Simulation summary

Within DFT (r2SCAN), tetragonal LiRh4In3 (No. 139) is found to have an energy above the convex hull of 1 meV per atom, a cohesive energy (E_coh) of 4.30 eV/atom, a N(EF) of 0.33 per eV per atom, a Sommerfeld parameter γ from the bare DOS at EF of 6.24 mJ/(mol K²) and a density ρ of 10.15 g/cm³.
Within DFT (r2SCAN), CaMgRhIn3 (Pmma) is found to have an energy above the convex hull of 5 meV per atom, a cohesive energy (E_coh) of 3.29 eV/atom, a N(EF) of 0.35 per eV per atom, a Sommerfeld parameter γ from the bare DOS at EF of 4.98 mJ/(mol K²) and a density ρ of 6.35 g/cm³.
Within DFT (r2SCAN), tetragonal PdAgAl2 (No. 123) is found to have an energy above the convex hull of 84 meV per atom, a cohesive energy (E_coh) of 3.98 eV/atom, a N(EF) of 0.20 per eV per atom, a Sommerfeld parameter γ from the bare DOS at EF of 1.88 mJ/(mol K²) and a density ρ of 7.42 g/cm³.
hexagonal MoNi5 (No. 189) was studied in DFT (r2SCAN), where its energy above the convex hull equals 44 meV per atom, its cohesive energy (E_coh) equals 4.81 eV/atom, its N(EF) equals 1.09 per eV per atom, its Sommerfeld parameter γ from the bare DOS at EF equals 15.42 mJ/(mol K²) and its density ρ equals 9.64 g/cm³.
monoclinic TaFeSi (No. 11) was studied in DFT (r2SCAN), where its energy above the convex hull equals 13 meV per atom, its cohesive energy (E_coh) equals 6.28 eV/atom, its N(EF) equals 0.51 per eV per atom, its Sommerfeld parameter γ from the bare DOS at EF equals 3.60 mJ/(mol K²), its density ρ equals 10.78 g/cm³ and its ΔEf with SOC equals -0.515 eV/atom.
Within r2SCAN+rVV10, monoclinic ZrSnSe4 (No. 10) is found to have an energy above the convex hull of 62 meV per atom, a cohesive energy (E_coh) of 4.32 eV/atom, a N(EF) of 0.13 per eV per atom, a Sommerfeld parameter γ from the bare DOS at EF of 1.86 mJ/(mol K²), a density ρ of 5.57 g/cm³ and a ΔEf with SOC of -0.943 eV/atom.
Within DFT (r2SCAN), Ge (I4/mmm) is found to have an energy above the convex hull of 102 meV per atom, a cohesive energy (E_coh) of 3.78 eV/atom, a N(EF) of 0.014 per eV per atom, a Sommerfeld parameter γ from the bare DOS at EF of 0.03 mJ/(mol K²) and a density ρ of 4.98 g/cm³. In experiments on Ge (Fd-3m), the cohesive energy is 3.89 eV per atom (with the zero-point energy taken out). In experiments on Ge (diamond, Fd-3m), the density is 5.3267 g/cm³ (300 K).
orthorhombic Y11Mg9Ag4 (No. 65) was studied in DFT (r2SCAN), where its energy above the convex hull equals 8 meV per atom, its cohesive energy (E_coh) equals 3.19 eV/atom, its N(EF) equals 0.90 per eV per atom, its Sommerfeld parameter γ from the bare DOS at EF equals 50.9 mJ/(mol K²) and its density ρ equals 4.27 g/cm³.
Within DFT (r2SCAN), orthorhombic MnCoB (No. 51) is found to have an energy above the convex hull of 0.0 meV per atom, a cohesive energy (E_coh) of 5.09 eV/atom, a N(EF) of 0.34 per eV per atom, a Sommerfeld parameter γ from the bare DOS at EF of 2.37 mJ/(mol K²) and a density ρ of 7.45 g/cm³.
Within DFT (r2SCAN), Pd5Ag2 (R-3m) is found to have an energy above the convex hull of 73 meV per atom, a cohesive energy (E_coh) of 3.72 eV/atom, a N(EF) of 0.96 per eV per atom, a Sommerfeld parameter γ from the bare DOS at EF of 15.82 mJ/(mol K²) and a density ρ of 11.32 g/cm³.
ZrNbGe (P4/nmm) was studied in DFT (r2SCAN), where its energy above the convex hull equals 12 meV per atom, its cohesive energy (E_coh) equals 6.10 eV/atom, its N(EF) equals 0.41 per eV per atom, its Sommerfeld parameter γ from the bare DOS at EF equals 2.91 mJ/(mol K²) and its density ρ equals 7.60 g/cm³.
Sr2Au3P (Fmmm) was studied in DFT (r2SCAN), where its energy above the convex hull equals 42 meV per atom, its cohesive energy (E_coh) equals 3.75 eV/atom, its N(EF) equals 0.35 per eV per atom, its Sommerfeld parameter γ from the bare DOS at EF equals 4.92 mJ/(mol K²), its density ρ equals 9.04 g/cm³ and its ΔEf with SOC equals -0.884 eV/atom.